Compound & Symmetry & Theory & Result & experiment \\
\hline
LaOI & P4/nmm & r2SCAN & volume 27.6 Å³/atom & volume 26.12 Å³/atom (diffraction) \\
YCo$_{2}$AsN & Cmcm & r2SCAN+SOC & orbital moments (spins along a, Co) 0.047 μB; orbital moments (spins along a, N) 0.002 μB & - \\